beta-Sn
functional: DFT (r2SCAN)
ρa(300 K): 9.2 μΩ-cm
ρc(300 K): 16 μΩ-cm
observed: resistivity 9.01 μΩ cm (in the basal plane, at 273 K, on a single crystal), resistivity 13.1 μΩ cm (single crystal, along c, at normal temperature)

hexagonal WNiP (tungsten nickel phosphide) [P6̄2m]
functional: PBEsol + spin-orbit coupling
ρa(300 K): 110 μΩ-cm
ρc(300 K): 110 μΩ-cm

tetragonal BaPdSi₃ (barium palladium silicide) [I4mm]
functional: DFT (r2SCAN)
ρa(300 K): 21 μΩ-cm
ρc(300 K): 49 μΩ-cm

hexagonal ErFe₄B (erbium iron boride) [P6/mmm]
functional: DFT (PBEsol)
ρa(300 K): 35 μΩ-cm
ρc(300 K): 26 μΩ-cm

hexagonal NTa₂ [P3̄1m]
functional: PBEsol + spin-orbit coupling
ρa(300 K): 40 μΩ-cm
ρc(300 K): 19 μΩ-cm
observed: NTa2 (hexagonal, P63/mmc): resistivity 263 μΩ cm

orthorhombic intermetallic Fe₂NiPt₃ [Cmmm]
functional: DFT (PBEsol)
ρa(300 K): 4.5 μΩ-cm
300 K resistivity in the b direction: 4.8 μΩ-cm
ρc(300 K): 5.5 μΩ-cm

orthorhombic ScNbB₄ (scandium niobium boride) [Immm]
functional: DFT (r2SCAN)
ρa(300 K): 8.0 μΩ-cm
300 K resistivity in the b direction: 7.6 μΩ-cm
ρc(300 K): 8.4 μΩ-cm

Ta5Mo4Mn [P4/mmm]
functional: PBEsol + spin-orbit coupling
ρa(300 K): 4.8 μΩ-cm
ρc(300 K): 7.5 μΩ-cm

LaNiZnSn2 [P4/nmm]
functional: DFT (r2SCAN)
ρa(300 K): 16 μΩ-cm
ρc(300 K): 59 μΩ-cm

YAu2Si2 [I4/mmm]
functional: PBEsol + spin-orbit coupling
ρa(300 K): 20 μΩ-cm
ρc(300 K): 18 μΩ-cm

Pd5TlP [P4/mmm]
functional: DFT (r2SCAN)
ρa(300 K): 17 μΩ-cm
ρc(300 K): 10 μΩ-cm

rhombohedral In₃Te₄ (indium telluride) [R3̄m]
functional: PBEsol + spin-orbit coupling
ρa(300 K): 44 μΩ-cm
ρc(300 K): 94 μΩ-cm

rhombohedral Nb₂GaC (niobium gallium carbide) [R3m]
functional: DFT (r2SCAN)
ρa(300 K): 15 μΩ-cm
ρc(300 K): 76 μΩ-cm

BaPtSn3 [I4mm]
functional: PBEsol + spin-orbit coupling
ρa(300 K): 21 μΩ-cm
ρc(300 K): 28 μΩ-cm

tetragonal VW₄Si₁₀ (vanadium tungsten silicide) [I4/mmm]
functional: DFT (r2SCAN)
ρa(300 K): 18 μΩ-cm
ρc(300 K): 38 μΩ-cm

hexagonal Sc₈Te (scandium telluride) [P6̄2m]
functional: PBEsol + spin-orbit coupling
ρa(300 K): 240 μΩ-cm
ρc(300 K): 45 μΩ-cm